Bi2CaHfO6 in #146, (0001) in-plane biaxial strain of -3.6%, no out-of-plane cell relaxation by hybrid DFT (HSE06) (remark: doubtful: two programs disagree under PBEsol) -> ΔE vs. the undeformed cell 28.39 meV per atom
Ir3S8 in #148 by DFT (r2SCAN) -> maximum local magnetic moment 0.22 μ_B, Js 0.00 T, energy by which FM order is favored over the best competing order -17 meV per magnetic atom
AgAuPd2 in #10 by HISS -> cell volume per atom 16.2 Å³ per atom
AsZnZr2 in #38 by DFT (r2SCAN) -> resistivity–mean free path product along the worst axis 21.5 ×10⁻¹⁶ Ω m²
CN5Nb5V in #156 by DFT-PBEsol -> bulk elastic modulus 327 GPa
Cl7Mn2Tl2 in #12 by r²SCAN+U+rVV10 -> E_above_hull 66 meV per atom, volumetric mass density 4.60 g/cc, formation energy E_f calculated with spin–orbit coupling (SOC) -1.287 eV atom⁻¹
BiGeTe3 in #12, p-type transport by r²SCAN + spin-orbit coupling (remark: The undoped crystal's own electrons and holes change the coefficient by 10 μV/K or more up to 10²⁰ per cm³ at 300 K, up to 10²¹ at 600 K and up to 10²¹ at 900 K, and the second set's often at heavier doping and lower temperature too. Those values, of which some even have their sign reversed, hang on the overlap, and on giving electrons and holes the same relaxation time. r2SCAN can close a real gap. HSE06 gives these bands no gap) -> 600 K Seebeck coefficient when doped to 1e+21 carriers per cubic centimeter 73 μV K⁻¹
B2 GaRh in #221 by HISS -> cell volume per atom 13.3 Å³ per atom [lab value: volume = 13.55 Å³/atom (diffraction)]
Mn2NRuZn in #123 by DFT (r2SCAN) -> mean density of states in a window of roughly ±0.4 eV centred on EF 0.547 states/eV per atom, maximum spin magnetic moment on a single atom 3.177 μ_B
ordered YTe0.5Se0.125S0.375 in #166 by r²SCAN+rVV10 -> reflectance (λ = 450 nm) 27 %, reflectance (λ = 550 nm) 41 %, reflectance (λ = 633 nm) 47 %, reflectance (λ = 650 nm) 47 %
AlCuS4Ti in #74 by DFT (r2SCAN) -> one-dimensional rms displacement of Cu atoms at 0 K 0.048 Å, one-dimensional rms displacement of Al atoms at 0 K 0.055 Å, one-dimensional rms displacement of Ti atoms at 0 K 0.052 Å, one-dimensional rms displacement of S atoms at 0 K 0.049 Å
beta-gallium oxide in #12, pair made of S incorporated on the O sublattice and In incorporated on the Ga sublattice by DFT (r2SCAN) (remark: In_Ga–S_O(+4) may not be converged) -> transition level ε(+4/+2) measured from the VBM 0.18 eV
EuINa2O6 in #14 by DFT (r2SCAN) -> ΔEf -1.65 eV atom⁻¹
ordered Ni3Ga0.5Al1.5 in #11 by DFT (r2SCAN) -> average atomic basin volume of nickel from Bader analysis 14.4 Å³, average atomic basin volume of gallium from Bader analysis 11.7 Å³, average atomic basin volume of aluminum from Bader analysis 5.5 Å³
AlCrF6 in R-3 by r²SCAN+U -> cV(298 K) 0.790 J/g·K
Nd2Cu2Hg in P4/mbm by rev-vdW-DF2 -> volumetric mass density 9.16 g/cc, E_compound − E_competing phases 20 meV per atom, density of states at the Fermi level 0.83 per eV per atom
F-43m InP(110) on F-43m ZnSe(110) by r²SCAN+rVV10 with HSE06 band edges -> valence band offset Ev(InP) − Ev(ZnSe) 0.58 eV
Sc13Te20Tl in #12 by r²SCAN+rVV10 -> net spin moment 0.00 Bohr magnetons per atom
AgCuAl2S4 in I-42m by DFT (r2SCAN) -> cell volume per atom 19.7 Å³ per atom
AgCl4HgNa in #74 by r²SCAN+rVV10 shifted to the HSE06 gap -> computed onset–gap separation (E_onset − E_gap) 0.50 eV, direct-transition absorption onset at α = 10 × 10⁴ cm⁻¹ 3.74 eV, optical absorption coefficient for vertical transitions at a wavelength of 589 nm 0.00 per μm, ideal PCE at 0.5 μm absorber thickness (direct transitions only) 9.0 %
CuInNiY in #216 by DFT (r2SCAN) -> absorption cross section per particle volume (C_abs/V) for a small sphere immersed in water, 400 to 700 nm 27 μm²/μm³, absorption cross section per particle volume (C_abs/V) for a small sphere immersed in water, 700 to 1350 nm 5.6 μm²/μm³
Ba6FGa2N in #225 by r²SCAN+rVV10 -> average atomic basin volume of barium from Bader analysis 31.1 Å³, average atomic basin volume of gallium from Bader analysis 53.9 Å³, average atomic basin volume of nitrogen from Bader analysis 17.4 Å³, average atomic basin volume of fluorine from Bader analysis 14.4 Å³
cubic barium stannate in #221, at T = 300 K by DFT (r2SCAN) -> cutoff frequency for 50% of the phonon heat transport in 100 nm grains 140 1/cm, cutoff frequency for 90% of the phonon heat transport in 100 nm grains 294 1/cm
Au2GeSr in #63 by DFT (r2SCAN) -> electronic density of states at the Fermi level N(EF) 0.35 per eV per atom